DFT results

compound & symmetry & system & experimental value & functional & remark & result \\
\hline
ScAlN$_{2}$ & P3m1, No. 156 & Sn incorporated on the Al sublattice (site 1 of 2), substituted fraction x = 1/8 & - & r²SCAN & doubtful & net spin moment of the cell 0.499 μB; largest spin moment on one atom 0.071 μB \\
Ni$_{4}$AgAl$_{5}$ (110) & P4/mmm, No. 123 & 8.1-Å-thick slab & - & BEEF-vdW & - & work function 4.83 eV \\
NaCu$_{3}$Ru$_{4}$O$_{12}$ & Im$\bar{3}$, No. 204 & - & - & r²SCAN & - & log moment slope with log volume 0.81; hydrostatic bulk modulus 237 GPa \\
Ba$_{6}$As$_{2}$ON & P2$_{1}$/c, No. 14 & - & - & r²SCAN+rVV10 & - & formation energy -1.41 eV per atom \\
C6H2Cl2N2O & P212121 & on the lattice of C6H2Br2N2O & - & r²SCAN+rVV10 & - & electron effective mass 4.64 electron masses \\
FrCuF5 & Immm & - & - & r²SCAN & - & energy above hull 4 meV/atom; density 5.36 g/cm³; formation energy with spin-orbit coupling -1.877 eV/atom \\
Rh3IrZn4 & P4/mmm & - & - & r²SCAN & - & shear modulus 87.2 GPa; Young's modulus 229 GPa; Poisson ratio 0.31; density 11.8 g/cm³; hydrostatic bulk modulus 204 GPa; universal anisotropy index 0.72 \\
La$_{2}$Pt$_{3}$Zn & Fmmm, No. 69 & - & - & r²SCAN & - & mean Bader charge (La) 1.66 e; mean Bader charge (Pt) -1.14 e; mean Bader charge (Zn) 0.10 e \\
Cs$_{6}$HgO$_{2}$ (10$\bar{1}$2) & P$\bar{3}$1m, No. 162 & - & - & r²SCAN+rVV10 & - & surface energy 0.11 J/m² \\
MoPt$_{3}$Si$_{2}$ & P4/mmm, No. 123 & - & - & optB88-vdW & - & density of states within about 0.2 eV of the Fermi level 0.679 states/eV per atom \\
RbH$_{2}$BrF$_{8}$ & C2/m, No. 12 & - & - & r²SCAN & - & volume 15.4 Å³ per atom \\
CaSb$_{4}$Te$_{7}$ & P$\bar{3}$m1, No. 164 & - & - & r²SCAN+rVV10 & - & volume 32.9 Å³ per atom \\
Hg2SnSiAs4 & I-4 & (100) surface & - & r²SCAN & - & surface energy 0.58 J/m² \\
Ru$_{2}$GeSi & P2$_{1}$, No. 4 & - & - & vdW-DF & - & formation energy -0.24 eV per atom \\
Ni$_{5}$Al$_{3}$ & Cmmm, No. 65 & - & - & r²SCAN & - & mean phonon frequency (Ni) 198 cm-1; mean phonon frequency (Al) 311 cm-1 \\
Hf$_{3}$WAl$_{8}$ & R3m, No. 160 & - & - & r²SCAN & metallic, and in good metals electrons carry most of the heat & bulk over shear modulus 1.40; longitudinal sound speed 5.85 km/s; transverse sound speed 3.54 km/s; mean sound speed 3.91 km/s; Debye temperature 458 K; minimum lattice thermal conductivity 1.1 W/(m K) \\
WC-type VN & - & - & VN (Fm-3m): volume = 8.82 Å³/atom (293 K, diffraction) & r²SCAN & - & volume 8.5 Å³ per atom \\
TiTa3N4 & Pm-3m & - & - & r²SCAN & has imaginary modes & most imaginary phonon frequency -203 cm-1; highest phonon frequency 629 cm-1 \\
MnNiIr$_{2}$ & P4/mmm, No. 123 & - & - & r²SCAN & - & formation energy -0.21 eV per atom \\
Mg3CdTe4 & P-43m & (210) surface, ending in half a plane of Mg over half a plane of Te, Mg (out of MgCd) and 2 Te, from the bulk band edges & - & HSE06 & - & surface electron affinity 3.76 eV \\
BaIrAl$_{9}$ & P6$_{3}$/mmc, No. 194 & - & - & r²SCAN & - & colour CIELAB (L*) 83; colour CIELAB (a*) 0.00; colour CIELAB (b*) 0.00; colour CIELAB (C*) 1 \\
PdCuSn & P4/nmm, No. 129 & - & - & r²SCAN & - & density of states within about 0.2 eV of the Fermi level 0.412 states/eV per atom \\
a-As-Se (50 at.% Se, balance As) & - & - & - & r²SCAN with HSE06's shift & a learned potential made the glass; this method failed a lab check: Tauc gap, between like materials & calculated Tauc gap 1.286 eV \\
Cu$_{2}$B$_{2}$SSe$_{3}$ & P1, No. 1 & - & - & HSE06 & - & density 5.349 g/cm³; mean distance to the nearest neighbour 2.090 Å; lattice constant a 5.988 Å; lattice constant b 5.989 Å; lattice constant c 7.432 Å \\
MgZnTe$_{2}$ & P$\bar{4}$m2, No. 115 & vacant Zn site, at the allowed chemical potentials that minimize its formation energy & - & r²SCAN+rVV10 with HSE06 band edges & further charges may be stable & formation energy with Fermi level in mid gap 1.07 eV \\
In4Al2AsPSb4 & C2 & at 1 GPa & - & r²SCAN & - & volume 29.7 Å³ per atom \\
GeAs & P$\bar{1}$, No. 2 & - & GeAs (tetragonal high-pressure phase (distorted NaCl), quenched, I4mm): density = 6.1 g/cm³ (X-ray density) & r²SCAN & - & density 3.26 g/cm³; energy above competing phases 29 meV/atom; cohesive energy 3.41 eV/atom \\
Gd$_{2}$O$_{2}$(CO$_{3}$) & Ama2, No. 40 & - & - & r²SCAN & - & energy above hull 0.0 meV/atom; cohesive energy 6.72 eV/atom; density 6.66 g/cm³ \\
Cd$_{5}$OS$_{4}$ & I$\bar{4}$m2, No. 119 & - & - & r²SCAN & - & calculated smallest direct gap 1.170 eV \\
amorphous Si95Sr5 oxynitride with 93% N & - & - & - & r²SCAN+rVV10 & a learned potential made the glass & density 3.10 g/cm³ \\
Zr$_{3}$TaFe$_{4}$ & P4/mmm, No. 123 & - & - & r²SCAN & - & sizes of spin moments (with spin-orbit coupling, Fe) 1.47 μB \\
Zr$_{3}$Co$_{8}$Al & P3m1, No. 156 & - & - & r²SCAN & - & mean Bader charge (Zr) 1.44 e; mean Bader charge (Co) -0.64 e; mean Bader charge (Al) 0.82 e \\